{"formula": "Na2AgHgF8", "sg": "P-1", "xc": "r2SCAN meta-GGA", "site moments (Hg) [μB]": 0.33}
{"formula": "ScTiCoIr", "sg": "No. 216", "xc": "r2SCAN meta-GGA", "site moments (Sc) [μB]": -0.12, "site moments (Ti) [μB]": -0.22, "site moments (Co) [μB]": 1.54, "site moments (Ir) [μB]": 0.17}
{"formula": "KNpV2O8", "sg": "No. 12", "xc": "r2SCAN meta-GGA", "site moments (Np) [μB]": 1.77}
{"formula": "Fe6CN", "sg": "No. 148", "xc": "r2SCAN meta-GGA", "site moments (Fe) [μB]": 2.37, "site moments (C) [μB]": -0.19, "site moments (N) [μB]": -0.03}
{"formula": "CaNiTi2O6", "sg": "No. 15", "xc": "r2SCAN+U", "site moments (Ni) [μB]": 1.68}
{"formula": "Fe13Ge2", "sg": "No. 2", "xc": "r2SCAN meta-GGA", "site moments (Ge) [μB]": -0.10}
{"formula": "MnFe3Nb8O24", "sg": "No. 1", "xc": "r2SCAN+U", "site moments (Mn) [μB]": -4.19}
{"formula": "Na2LiCdF6", "sg": "No. 14", "xc": "r2SCAN meta-GGA", "site moments (Cd) [μB]": 0.20}
{"formula": "Fr3CoF7", "sg": "No. 55", "xc": "r2SCAN+U", "site moments (Co) [μB]": 0.92}
{"formula": "K3Cu2RhF9", "sg": "No. 12", "xc": "r2SCAN+U", "site moments (Cu) [μB]": 0.46, "site moments (Rh) [μB]": -0.09}
{"formula": "CmCuZnP2", "sg": "No. 156", "xc": "r2SCAN meta-GGA", "site moments (Cm) [μB]": 6.69}
{"formula": "K6TcP4", "sg": "No. 186", "xc": "r2SCAN+rVV10", "site moments (Tc) [μB]": 0.47}
{"formula": "Ce3MnBi5", "sg": "No. 193", "xc": "r2SCAN+rVV10", "site moments (Ce) [μB]": 0.98, "site moments (Mn) [μB]": 4.15}
{"formula": "CoNi3", "sg": "No. 65", "xc": "r2SCAN meta-GGA", "site moments (Co) [μB]": 1.98, "experimental value": "CoNi3 (alloy, Fm-3m): ordered moment 1.9 μB (for Co, neutron diffuse scattering)"}
{"formula": "MnRhTiS4", "sg": "Cm", "xc": "r2SCAN meta-GGA", "site moments (Mn) [μB]": 4.08, "site moments (Rh) [μB]": -0.25, "site moments (Ti) [μB]": -0.09}
{"formula": "Fe2Pd6Ge", "sg": "Fmmm", "xc": "r2SCAN meta-GGA", "site moments (Fe) [μB]": 3.43}
{"formula": "AuIrF6", "sg": "No. 2", "xc": "r2SCAN+rVV10", "site moments (Au) [μB]": 0.50, "site moments (Ir) [μB]": 0.59}
{"formula": "FeRhIr4", "sg": "Pmmm", "xc": "r2SCAN meta-GGA", "site moments (Fe) [μB]": 3.04}
{"formula": "MgNiCoO4", "sg": "No. 74", "xc": "r2SCAN+U", "site moments (Ni) [μB]": 1.05, "site moments (Co) [μB]": -0.05}
{"formula": "Y3C2Sb", "sg": "P63/mmc", "xc": "r2SCAN meta-GGA", "site moments (C) [μB]": 0.15}
{"formula": "NaInCr4S8", "sg": "No. 216", "xc": "r2SCAN meta-GGA", "site moments (Cr) [μB]": 2.79}
{"formula": "Co8Ni", "sg": "I4/mmm", "xc": "r2SCAN meta-GGA", "site moments (Ni) [μB]": 0.77}
{"formula": "CrFe2Pt", "sg": "No. 119", "xc": "r2SCAN meta-GGA", "site moments (Cr) [μB]": -2.97, "site moments (Pt) [μB]": 0.20}
{"formula": "SrMnNpO5", "sg": "P-1", "xc": "r2SCAN+U", "site moments (Mn) [μB]": 3.92}
{"formula": "Gd(IO3)3", "sg": "No. 14", "xc": "r2SCAN meta-GGA", "site moments (Gd) [μB]": 6.88}
{"formula": "bcc Co", "xc": "r2SCAN meta-GGA", "site moments (Co) [μB]": 2.03, "experimental value": "Co (Im-3m): ordered moment 1.7 μB (film, for Co)"}
{"formula": "MnPd9Te2", "sg": "No. 123", "xc": "r2SCAN meta-GGA", "site moments (Mn) [μB]": 4.25}
{"formula": "Li3CuU2Se6", "sg": "No. 2", "xc": "r2SCAN meta-GGA", "site moments (Cu) [μB]": -0.04}
{"formula": "La8GaBi5", "sg": "No. 82", "xc": "r2SCAN+rVV10", "site moments (Ga) [μB]": -0.07}
{"formula": "KMnGa2(PO4)3·2H2O", "sg": "No. 15", "xc": "r2SCAN+U", "site moments (Mn) [μB]": 4.18}
{"formula": "NiNb3(PO4)6", "sg": "No. 1", "xc": "r2SCAN+U", "site moments (Ni) [μB]": 1.16}
{"formula": "V6MnIn", "sg": "Pm-3", "xc": "r2SCAN meta-GGA", "site moments (V) [μB]": 0.41, "site moments (Mn) [μB]": -2.89}